First-principles data

spinel tin nitride (Fd-3m, cubic) by r2SCAN meta-GGA => volume 13.2 Å³/atom
rock-salt ScN (Fm-3m), -0.5% biaxial strain in the (001) plane by MACE-MPA-0 (machine-learned potential) => volume 11.4 Å³/atom [measured: unstrained ScN (Fm-3m): volume = 10.94 Å³/atom (diffraction)]
K2NiF4-type Sr2FeO4 by r2SCAN meta-GGA => volume 13.0 Å³/atom
tetragonal magnesium nickel carbide Mg2Ni4C (I4_1/amd, tetragonal) by r2SCAN meta-GGA => volume 11.6 Å³/atom
zinc-blende mercury sulfide, uniaxial [111] strain of -3.6% by Stillinger-Weber (force field) => volume 24.8 Å³/atom [measured: unstrained HgS (F-43m): volume = 25.05 Å³/atom (diffraction)]
hexagonal zinc telluride (P6_422, hexagonal), ε_biax = -3.6% in the (11-20) plane by r2SCAN meta-GGA => volume 24.8 Å³/atom [measured: unstrained ZnTe (F-43m): volume = 28.08 Å³/atom (diffraction)]
tetragonal molybdenum silicide Mo2Si (I4/mcm, tetragonal) by r2SCAN meta-GGA => volume 14.4 Å³/atom
rhombohedral intermetallic Pt2Au3 (R-3m, rhombohedral), ε_biax = -1% in the (0001) plane by MACE-MPA-0 (machine-learned potential) => volume 16.8 Å³/atom
Cd2OTe (I-42d), -1.5% biaxial strain in the (100) plane by DFT (PBEsol) => volume 23.3 Å³/atom
Cu2MnSiSe4 (I-42m) by DFT (PBEsol) => volume 21.0 Å³/atom
orthorhombic cobalt dioxide (Pnnm, orthorhombic) by r2SCAN+U => volume 8.3 Å³/atom [measured: CoO2 (Cm): volume = 10.12 Å³/atom (diffraction)]
β-silver iodide by LAK => volume 38.2 Å³/atom [measured: volume = 34.03 Å³/atom (diffraction)]
TlMgInBr6 (P312) by r2SCAN+rVV10 => volume 32.7 Å³/atom
cubic intermetallic Rh2MnIn (Fm-3m, cubic) by r2SCAN meta-GGA => volume 15.3 Å³/atom
HfZr2Rh3 (Immm) by SevenNet-0 (machine-learned potential) => volume 18.4 Å³/atom
monoclinic gold iridium oxide AuIrO4 (P2_1/c, monoclinic) by r2SCAN meta-GGA => volume 11.5 Å³/atom
beta-Zr (Im-3m) by DFT (PBEsol) => volume 21.7 Å³/atom [measured: volume = 23.72 Å³/atom (diffraction)]
orthorhombic cesium tantalum oxide Cs3TaO4 (Imm2, orthorhombic) by PET-MAD-S 1.6+D3(BJ) (machine-learned potential) => volume 25.3 Å³/atom
rhombohedral scandium titanium nitride Sc2Ti2N3 (R-3m, rhombohedral), spin-restricted by r2SCAN meta-GGA => volume 11.8 Å³/atom
orthorhombic Cl5 Cs2 F1 Pb2 (Amm2, orthorhombic) by r2SCAN+rVV10 => volume 31.9 Å³/atom
triclinic barium nickel titanium oxide BaNiTiO4 (P1, triclinic) by r2SCAN+U => volume 12.2 Å³/atom
rhombohedral C1 F2 Sc2 (R-3m, rhombohedral) by r2SCAN+rVV10 => volume 13.0 Å³/atom
diamond-cubic germanium by r2SCANh => volume 22.6 Å³/atom [measured: volume = 22.64 Å³/atom (298 K, diffraction)]
ZnCrTiSe3S (P3m1) by r2SCAN+rVV10 => volume 20.2 Å³/atom